{"compound": "Al₃PSb₂", "space_group": "I4̄m2", "system": "at 3 GPa", "method": "DFT (PBEsol)", "lowest zone-center optical phonon frequency (negative if imaginary) [1/cm]": 51.39, "mean phonon thermal conductivity κ_ph at a temperature of 300 K [W/(m·K)]": 19.01, "κ_ph(300 K) perpendicular to the c axis [W/(m·K)]": 21.85, "isotropic average of the lattice thermal conductivity tensor at room temperature in the absence of isotopic disorder [W/(m·K)]": 19.19}
{"compound": "Sr3Ca3As4P2", "space_group": "P-62m", "method": "r²SCAN+rVV10", "m_h* (ab plane) [m0]": 0.72, "effective mass of holes in the c direction [m0]": 0.42}
{"compound": "AlAsSSe₃", "space_group": "P1", "method": "DFT (PBEsol)", "atomic volume [A^3/atom]": 25}
{"compound": "Ca₃PtGa₃Si₂", "space_group": "P6̄2m", "method": "DFT (r2SCAN)", "ω_p [eV]": 3.42, "v_F,rms [×10⁵ m/s]": 5.73, "resistivity–mean free path product (ρλ) [×10⁻¹⁶ Ω m²]": 26.1, "lowest plasma frequency ω_p [eV]": 2.88, "max. plasma freq. [eV]": 3.66, "electrical resistivity times electron mean free path (ρ·λ) for transport along the best axis [×10⁻¹⁶ Ω m²]": 23.6}
{"compound": "rutile ZnF2", "space_group": "P42/mnm", "experimental value": "a = 4.705, c = 3.134 Å (diffraction)", "method": "DFT (r2SCAN)", "lattice parameter a [Å]": 4.705, "cell length c [Å]": 3.128}
{"compound": "DyAgTe2", "space_group": "P-421m", "system": "electrons", "method": "r²SCAN with spin–orbit coupling", "remark": "The undoped crystal's own electrons and holes change the coefficient by 10 μV/K or more up to 10¹⁸ per cm³ at 900 K, and the second set's often at heavier doping and lower temperature too. Those values hang on the gap, and on giving electrons and holes the same relaxation time. r2SCAN usually makes a gap too narrow. In the DFT code and without spin-orbit coupling, HSE06 gives these bands a gap of 1.42 eV", "maximum power factor per unit relaxation time (PF/τ) at room temperature [×10¹⁰ W/(m K² s)]": 9.3, "maximum power factor per unit relaxation time (PF/τ) at 600 K [×10¹⁰ W/(m K² s)]": 35, "maximum power factor per unit relaxation time (PF/τ) at 900 K [×10¹⁰ W/(m K² s)]": 65}
{"compound": "HfCuGe", "space_group": "P6₃/mmc", "method": "PET-OMat-S (machine-learned potential)", "lowest zone-center optical phonon frequency (negative if imaginary) [1/cm]": 74.30}
{"compound": "NiRhCuSn", "space_group": "F4̄3m", "method": "DFT (r2SCAN)", "atomic volume [A^3/atom]": 14}
{"compound": "chalcopyrite MgGeP₂(110) covered by chalcopyrite MgGeAs₂(110)", "method": "r²SCAN+rVV10 with HSE06 band edges", "remark": "not checked against measurements", "VBO (MgGeAs₂ relative to MgGeP₂) [eV]": 0.50, "CBO (MgGeAs₂ relative to MgGeP₂) [eV]": -0.07}
{"compound": "orthorhombic perovskite BiInO₃", "space_group": "Pna2₁", "system": "antisite Bi on the In sublattice (Bi_In), in the growth that favours it most", "method": "r²SCAN with HSE06 band edges", "remark": "further charges may be stable", "defect formation energy at the valence band maximum (q = +2) [eV]": -2.16}
{"compound": "BaCuTaS₄", "space_group": "P2₁/m", "method": "r²SCAN+rVV10 shifted to the HSE06 gap", "theoretical absorption onset relative to the band gap [eV]": 0.55, "energy at which direct absorption first reaches 10 per micrometre [eV]": 3.18, "direct contribution to the absorption coefficient at 589 nm [per μm]": 0.00, "η_max of an ideal 0.5 μm thick solar cell (direct transitions only) [%]": 7.5}
{"compound": "Sr2MgPd3Sn4", "space_group": "P-4m2", "method": "DFT (r2SCAN)", "reflectance dip wavelength [nm]": 440, "reflectance R(λ_dip) [%]": 26}
{"compound": "Ho₂PoS₂ (011)", "space_group": "Immm", "method": "r²SCAN+rVV10", "surface energy σ [J/m2]": 0.5}
{"compound": "Mo₄Fe₃", "space_group": "P6/mmm", "method": "DFT (r2SCAN)", "small-sphere absorption in water over the 400–700 nm range [μm²/μm³]": 10, "small-sphere absorption in water over the 700–1350 nm range [μm²/μm³]": 2.8}
{"compound": "Y₈CuZn₂", "space_group": "C2/m", "method": "DFT (r2SCAN)", "electronic DOS at the Fermi energy [per eV per atom]": 0.65}
{"compound": "NaTl2AlF6", "space_group": "Fm-3m", "system": "(110) surface, 5.9 Å film", "method": "HSEsol+SOC", "theoretical minimum vertical band gap [eV]": 5.284}